Calculated properties

Q: What does r2SCAN+rVV10 give for a (10-1)-oriented W<sub>2</sub>V<sub>2</sub>O<sub>11</sub> surface (space group P-1) (remark: a learned potential puts a cut that couldn't be used 0.22 J/m² lower)?
A: The surface electron affinity χ from a semilocal functional is 6.79 eV and the surface ionization potential (semilocal DFT) is 8.18 eV.

Task: estimate the r2SCAN meta-GGA result for Pd<sub>2</sub>Nb (space group Immm).
Answer: bulk modulus 211 GPa

Task: estimate the r2SCAN shifted to the HSE06 gap + spin-orbit coupling result for Ce<sub>2</sub>NaRb<sub>3</sub>Te<sub>6</sub> (space group C2/m).
Answer: n<sub>b</sub>(589 nm) 2.56, refractive index n<sub>a</sub> at 589 nm 2.59 and refractive index at 589 nm normal to the ab plane 2.61

Q: What does r2SCAN + spin-orbit coupling give for KCr3Se3 (space group P63/m)?
A: The m<sub>L</sub>(Se) with spins along the a direction is -0.001 μ_B.

Task: estimate the r2SCAN+rVV10 result for GeS (space group Pmmn).
Answer: shear elastic modulus 14 GPa and E-modulus 34 GPa

Q: What does the study of doping limits (r2SCAN, against HSE06's band edges) give for Al4CO4 (space group Cmc21)?
A: The p-type doping limit above the VBM is 1.38 eV and the E<sub>C</sub> − E<sub>F</sub> at the n-type doping limit is -0.44 eV.

Q: What does r2SCAN-L give for Zn replacing Nb in wolframite-type NbScO<sub>4</sub> (space group P2/c) (substituted fraction x = 1/4)?
A: The cell spin magnetic moment is 3 μ_B and the maximum spin magnetic moment on a single atom is 0.680 μ_B.

Task: estimate the HSE06 hybrid DFT result for alpha-Bi<sub>2</sub>O<sub>5</sub>Se.
Answer: theoretical band gap 4.06 eV

Q: What does r2SCAN meta-GGA give for Zr<sub>2</sub>PaLi<sub>3</sub>Se<sub>6</sub> (space group C2/m)?
A: The Pa 6d partial density of states at the Fermi level per eV per Pa atom is 0.25, the Pa 5f partial density of states at the Fermi level per eV per Pa atom is 0.90, the Zr 4d partial density of states at the Fermi level per eV per Zr atom is 0.60 and the Se 4p partial density of states at the Fermi level per eV per Se atom is 0.041.

Task: estimate the DFT (PBEsol) result for Au<sub>3</sub>Cu<sub>2</sub>Ge (space group Cmmm).
Answer: crystallographic density D<sub>x</sub> 14.41 g/cm^3, mean NN distance 2.662 Å, a-axis lattice constant 4.267 Å, b-axis length 12.97 Å, lattice constant c 3.292 Å and average nearest-neighbor distance at the 12-coordinate Ge site 2.840 Å

Task: estimate the r2SCAN meta-GGA result for MnLiSb (space group P4/nmm).
Answer: d<sub>NN</sub>(Mn–Sb) 2.76 Å and d<sub>NN</sub>(Li–Sb) 2.84 Å

Q: What does r2SCAN meta-GGA give for Zn<sub>15</sub>Au<sub>2</sub>Ca<sub>2</sub> (space group R-3m)?
A: The shear elastic modulus is 40.2 GPa, the E-modulus is 104 GPa, the Poisson's coefficient ν is 0.29, the crystallographic density D<sub>x</sub> is 7.87 g/cm^3, the K is 84.4 GPa and the universal anisotropy index A^U is 0.27.

Task: estimate the r2SCAN+rVV10 result for CdGd<sub>2</sub>S<sub>4</sub> (space group Fd-3m).
Answer: E<sub>hull</sub> 42 meV per atom, cohesive energy 5.07 eV per atom and crystallographic density D<sub>x</sub> 5.12 g/cm^3
In experiments on CdGd2S4 (Th3P4 type, I-43d), the density is 5.76 g/cm³.

Q: What does r2SCAN meta-GGA give for AgTl<sub>2</sub>F<sub>6</sub> (space group P4<sub>2</sub>/mnm)?
A: The unscreened intraband plasma energy is 2.58 eV, the lowest of the three principal unscreened plasma energies is 1.96 eV, the first (lowest) plasmon energy is 1.74 eV, the onset of interband transitions is 1.01 eV, the width of the transparency window above the plasmon is 0.00 eV and the solar absorptivity of the opaque material is 73 %.

Q: What does r2SCAN meta-GGA give for InBe<sub>2</sub>NaF<sub>8</sub> (space group C2/m)?
A: The magnitude of e²qQ/h at the Be site is 0.591 MHz, the highest zero-field quadrupole resonance frequency of the Be nuclei is 0.297 MHz, the indium electric field gradient (V<sub>zz</sub>) is 2.86 ×10²¹ V/m², the EFG asymmetry parameter η at the In site is 0.77, the magnitude of e²qQ/h at the In site is 53.4 MHz and the highest zero-field quadrupole resonance frequency of the In nuclei is 8.45 MHz.

Q: What does r2SCAN+D3(BJ) give for an isolated sheet of InAt<sub>3</sub> (space group C2/m) (2-layer stack)?
A: The cleavage energy E<sub>cl</sub> is 0.21 J/m2.

Task: estimate the HSE06 hybrid DFT result for PbTiO3 (space group Pm-3m) (on the lattice of PbWO3) (remark: without LO-TO splitting).
Answer: maximum zone-center phonon frequency (no LO-TO splitting) 449 cm-1
When unstrained PbTiO3 (tetragonal perovskite, P4mm) is measured, the highest zone-centre phonon is 626.8 cm⁻¹ (ceramic, 300 K, unpolarised Raman).

Task: estimate the r2SCAN meta-GGA result for Sn<sub>2</sub>AlPd<sub>6</sub> (space group P-62m).
Answer: V/N 16.2 A^3/atom

Q: What does PET-OMAD-S (machine-learned potential) give for ZnCu<sub>2</sub>Au (space group P4/mmm)?
A: The softest optical mode frequency at q = 0 (negative if unstable) is 105.8 cm-1.

Q: What does r2SCAN+rVV10 give for C<sub>3</sub>H<sub>18</sub>N<sub>3</sub>Na<sub>3</sub>O<sub>9</sub>S<sub>3</sub> (space group R-3)?
A: The d<sub>NN</sub>(O–H) is 0.97 Å, the d<sub>NN</sub>(C–N) is 1.35 Å, the d<sub>NN</sub>(C–S) is 1.72 Å and the d<sub>NN</sub>(Na–O) is 2.33 Å.

Q: What does r2SCAN meta-GGA give for Cr3TaS8 (space group R-3m)?
A: The magnetic moment is 0.59 μB per atom.

Task: estimate the r2SCAN meta-GGA result for Au<sub>10</sub>MgSr (space group Pmmm).
Answer: ε′(633 nm) -8.4 and optical dielectric constant (imaginary part, 633 nm) 12

Task: estimate the HSE06 hybrid DFT result for Ce<sub>2</sub>NaRb<sub>3</sub>S<sub>6</sub> (space group C2/m).
Answer: theoretical minimum direct energy gap 2.54 eV and theoretical electronic band gap E<sub>g</sub> with SOC included 2.39 eV

Task: estimate the r2SCAN meta-GGA result for YAgSeS (space group P21).
Answer: average on-site force constant of Ag 44 N/m, average on-site force constant of Y 107 N/m, average on-site force constant of Se 102 N/m and average on-site force constant of S 98 N/m